First-principles data

formula  symmetry  system  theory  remark  result  experimental value
monoclinic CsCoHP3O10  C2  -  hybrid DFT (HSE06)  -  computed band gap 2.96 eV  -
Y4InSnO  Cmcm  -  DFT (r2SCAN)  -  net magnetic moment 0.11 μB per atom  -
cubic Ba2AgTaO6  Fm-3m  -  DFT (r2SCAN)  -  gap slope with pressure 16.7 meV/GPa; computed gap slope with log volume -2.30 eV; computed least direct gap slope with log volume -2.03 eV; log moment slope with log volume -0.64; hydrostatic bulk modulus 138 GPa  -
tetragonal Pt2AuZn3  P4/mmm  -  hybrid DFT (HSE06)  -  lowest optical phonon at the zone centre (negative if imaginary) 46.81 cm⁻¹  -
Al3PAs2  P3m1  on the lattice of Al3PSb2  evGW0@PBEsol  -  computed band gap 1.82 eV  -
rhombohedral LiLa2Al3  R-3m  -  DFT (r2SCAN)  -  interband ε2 (0.5 eV) 38; interband ε2 (0.75 eV) 40; interband ε2 (1 eV) 43; interband ε2 (1.25 eV) 42; interband ε2 (1.5 eV) 30; interband ε2 (2 eV) 29  -
tetragonal TiNi9Sn2  P4/mmm  -  DFT (r2SCAN)  -  interband ε2 (3 eV) 14; interband ε2 (5 eV) 6.8  -
arsenolite (As4O6)  Fd-3m  -  DFT (r2SCAN)  -  volume 17.6 Å³ per atom  volume = 16.97 Å³/atom (295 K, diffraction)
tetragonal Rb3MnF7  P4/mbm  -  r2SCAN+U  -  formation energy -2.93 eV per atom  -
orthorhombic BaPd2Si  Cmcm  -  DFT (r2SCAN)  -  interband ε2 (0.5 eV) 39; interband ε2 (0.75 eV) 17; interband ε2 (1 eV) 17; interband ε2 (1.25 eV) 18; interband ε2 (1.5 eV) 15; interband ε2 (2 eV) 11  -
monoclinic Sb2AsS2 (20-1)/cubic GeTe (100) heterointerface  -  -  r2SCAN+rVV10 with HSE06 band edges  -  valence offset (film less substrate) -0.21 eV; conduction offset (film less substrate) 0.11 eV  -
hexagonal ordered W0.5Mo0.5S2  P-6m2  temperature: 300  r2SCAN+rVV10  -  lattice thermal conductivity in its best direction at 300 K by the Boltzmann equation in r2SCAN 141.77 W/(m K); mean lattice thermal conductivity with one isotope of each element at 300 K by the Boltzmann equation in r2SCAN 120.28 W/(m K); share of the heat-carrying phonons' scattering that is by four-phonon collisions at 300 K by the Boltzmann equation in r2SCAN 3.6 %; free path beyond which half of the heat is carried at 300 K by the Boltzmann equation in r2SCAN 268.6 nm; lattice thermal conductivity along a at 300 K by the Boltzmann equation in r2SCAN 141.77 W/(m K); lattice thermal conductivity along b at 300 K by the Boltzmann equation in r2SCAN 141.77 W/(m K)  -
tetragonal CsYSe4  P4/nbm  -  r2SCAN+rVV10 shifted to the HSE06 gap  -  computed onset above band gap 1.21 eV; onset of direct absorption at 10 per μm 2.76 eV; direct absorption at 589 nm 0.00 per μm; efficiency of an ideal solar cell 0.5 μm thick by direct absorption 5.8 %  -
monoclinic Rb6Si2O7  P2_1/c  hole-type charge carriers  HSE06+SOC  -  highest power factor over relaxation time (300 K) 5.4 ×10¹⁰ W/(m K² s)  -
trigonal CaInVF6  P312  -0.75% [0001] uniaxial strain  hybrid DFT (HSE06)  -  lattice constant a 5.734 Å; density 3.218 g/cm³; mean distance to the nearest neighbour 2.081 Å; shortest distance from Ca to its first shell of neighbours 2.269 Å; longest distance from Ca to its first shell of neighbours 2.269 Å; mean transverse strain 0.134 %  -
orthorhombic Ir2Si (010) grown on trigonal Te (10-10)  -  -  r2SCAN+rVV10  -  shortest distance across 2.61 Å; interface dipole 0.58 eV  -
orthorhombic Mg8RuPd2  Immm  -  DFT (r2SCAN)  -  wavelength (dip in reflectance) 630 nm; reflectance (dip in reflectance) 61 %  -
orthorhombic ErCd3  Cmcm  -  DFT (r2SCAN)  -  volume 22.8 Å³ per atom  -
orthorhombic Al2BN2P  Imm2  using the Ga2BN2P cell parameters  EV93  -  computed smallest direct gap 1.810 eV  -
monoclinic C10H16N2O4  P2_1  -  r2SCAN+rVV10  -  elastic constant (C11) 19.3 GPa; elastic constant (C12) 9.2 GPa; elastic constant (C13) 8.7 GPa; elastic constant (C22) 16.9 GPa; elastic constant (C23) 12.0 GPa; elastic constant (C33) 13.7 GPa  -
cubic AuZn (110) grown on hexagonal BeO (11-20)  -  -  r2SCAN+rVV10  this method failed a lab check: work of separation  work of separation 0.44 J/m²  -
tetragonal HfCo4P2  P4_2/mnm  -  DFT (r2SCAN)  -  volume 11.8 Å³ per atom  -
MgCdSeS  Pca21  -  a hybrid's calculation of manganese's light (HSE06 ΔSCF on r2SCAN+U's structure, scaled to measurement)  -  energy of Mn²⁺'s emission 2.189 eV  -
trigonal ZrPt3S8  P-3m1  -  rVV10  -  lowest optical phonon at the zone centre (negative if imaginary) -109.8 cm⁻¹  -